Simulation summary

compound; space group; case; method; remark; result; measured
SrMg3SnN4; Cm; +0.75% biaxial strain in the (001) plane; SevenNet-0 (machine-learned potential); -; lowest optical phonon at the zone centre (negative if imaginary) 60.40 cm⁻¹; -
CrRuRh2; I4/mmm; -; r²SCAN; -; "field gradient Vzz (Cr) -0.14 ×10²¹ V/m²; field gradient's asymmetry (Cr) 0.00; quadrupole coupling size (Cr) 0.496 MHz; highest NQR line (Cr) 0.248 MHz; field gradient Vzz (Ru) -0.44 ×10²¹ V/m²; field gradient's asymmetry (Ru) 0.00"; -
LaRuIn5; P4/mmm; -; PET-MAD-S 1.6 (machine-learned potential); -; volume 23.9 Å³/atom; -
γ-trisilicon tetranitride; Fd-3m; structure from r2SCAN relaxation; DD-r2SCANH; -; calculated least direct gap 5.58 eV; band gap = 4.8 eV (c (cubic))
Al3NbTi2; Cmmm; -; r²SCAN; -; "elastic constant (C11) 179 GPa; elastic constant (C12) 121 GPa; elastic constant (C13) 98.1 GPa; elastic constant (C22) 185 GPa; elastic constant (C23) 96.2 GPa; elastic constant (C33) 196 GPa"; -
Ag2GaY2; Cmmm; -; r²SCAN; -; "density 6.913 g/cm³; mean distance to the nearest neighbour 2.867 Å; lattice constant a 4.441 Å; lattice constant b 14.33 Å; lattice constant c 3.496 Å; mean distance from the Ag site to its 9 nearest neighbours 2.987 Å"; -
La5Sn2Zn; I4/mcm; -; r²SCAN; -; "states at the Fermi level per eV per atom of its element (La 5d) 0.99; states at the Fermi level per eV per atom of its element (La 4f) 0.11; states at the Fermi level per eV per atom of its element (Zn 3d) 0.015; states at the Fermi level per eV per atom of its element (Sn 5s) 0.019; states at the Fermi level per eV per atom of its element (Sn 5p) 0.16"; -
LaAuOSe; P21; -; r2SCAN+rVV10; -; volume 21.9 Å³/atom; -
kagome Fe3Sn2; -; -; HSE06+D3; -; "lattice constant a 5.307 Å; lattice constant c 20.109 Å"; a = 5.344, c = 19.845 Å (rhombohedral)
Ba3Cl2Er2O5; I4/mmm; -; r²SCAN; -; "mean Bader basin volume (Ba) 24.8 Å³; mean Bader basin volume (Er) 12.7 Å³; mean Bader basin volume (O) 15.5 Å³; mean Bader basin volume (Cl) 30.8 Å³"; -
trigonal BaMg2As2(10-11) on top of cubic PbSe(100); -; -; r2SCAN+rVV10 with HSE06 band edges; -; valence offset (film less substrate) -0.22 eV; -
C3H10Cu2N14; P-1; -; r2SCAN+rVV10; -; bulk modulus 18 GPa; -
MnP2S8; P-1; -; r2SCAN+rVV10; -; "log moment slope with log volume 0.31; hydrostatic bulk modulus 16.3 GPa"; -
AgAu2Mg; Pmmn; -; r²SCAN; -; mean interband ε2 from 800 to 2500 nm 40; -
Ba2BiTaO6; C2/m; -; HSE06; -; calculated band gap 3.53 eV; Ba2BiTaO6 (R-3): band gap = 3.2 eV (film, 40 nm, optical absorption)
F8MgNbO2V; Cm; under uniaxial strain of +1.2% in the [100] direction; r2SCAN+D3(BJ); doubtful: two programs disagree under rVV10; lattice constant c 7.580 Å; -
Cu3HfZr; Cmcm; -; r²SCAN; -; states at the Fermi level 0.65 per eV per atom; -
coloradoite (mercury(II) telluride); -; electrons in the conduction band; r2SCAN + spin-orbit coupling; The undoped crystal's own electrons and holes change the coefficient by 10 μV/K or more up to 10¹⁸ per cm³ at 300 K, up to 10¹⁹ at 600 K and up to 10¹⁹ at 900 K, and the second set's often at heavier doping and lower temperature too. Those values hang on the gap, and on giving electrons and holes the same relaxation time. r2SCAN can close a real gap. HSE06 gives these bands no gap; "highest power factor over relaxation time (300 K) 1.1 ×10¹⁰ W/(m K² s); highest power factor over relaxation time (600 K) 4.0 ×10¹⁰ W/(m K² s); highest power factor over relaxation time (900 K) 15 ×10¹⁰ W/(m K² s)"; -
Cu3La3Sb4; I-43d; La(i), in the growth limit that most favours this defect; r2SCAN with HSE06 band edges; further charges may be stable; formation energy with Fermi level in mid gap 6.17 eV; -
Cl6OsSr; R-3m; -; r2SCAN+rVV10; -; "electron density of states mass 8.9 m_e; effective density of conduction states at 300 K 6.7e+20 per cm³; distance to the next conduction band of its spin 0.00 eV; hole mass 7.6 m_e; hole density of states mass 6.6 m_e; effective density of valence states at 300 K 4.3e+20 per cm³"; -
BrIP2Sr4; R-3m; -; PBEsol; -; volume 32.0 Å³/atom; -
AsIn2Se; P4/mmm; -; r²SCAN; -; "reflectance (450 nm) 52 %; reflectance (550 nm) 41 %; reflectance (633 nm) 40 %; reflectance (650 nm) 40 %"; -
MnN8Na4Np3; P-1; -; r²SCAN; -; magnetisation 0.32 T; -
BaMgAg; P-6m2; -; BLYP; -; lowest optical phonon at the zone centre (negative if imaginary) 65.53 cm⁻¹; -
filled beta-Mn-type Mo3NPt2; -; -; r²SCAN; -; energy of formation -0.41 eV/atom; -
Pt3Cu4Ag; Pmmm; -; r²SCAN; -; net moment 0.00 μB/atom; -
Na2LiTlCl4; Cmcm; -; r2SCAN+rVV10 shifted to the HSE06 gap; -; "refractive index at long wavelengths 1.75; electronic permittivity 3.08; refractive index at 589 nm 1.79; birefringence at long wavelengths 0.019; birefringence at 589 nm 0.020; Abbe number 31"; -
Mo4Ti; R-3m; -; rMS-RPBEl; -; density of states within about 0.4 eV of the Fermi level 0.584 states/eV per atom; -
Cd2SnGeP2Sb2; C2; -; LMBJ; -; mean electron mass 0.05 m_e; -
cubic BaNbO3; -; j: 0.1, double counting: following, bands: pbesol, kelvin: 600; PBEsol+DMFT at 600 K with J = 0.1 eV; -; magnetic ions' share of the states at the poorer edge of the gap by DMFT, taken as 0 if there is no gap or a wide band sets it 0.00 %; -
NbRhTa4; Cmmm; -; PBEsol + spin-orbit coupling; -; "superconducting temperature at other mu star (0.10) 0.00 K; superconducting temperature at other mu star (0.16) 0.00 K"; -
ScZn2; P6/mmm; -; HSEsol; -; calculated band gap 0.00 eV; -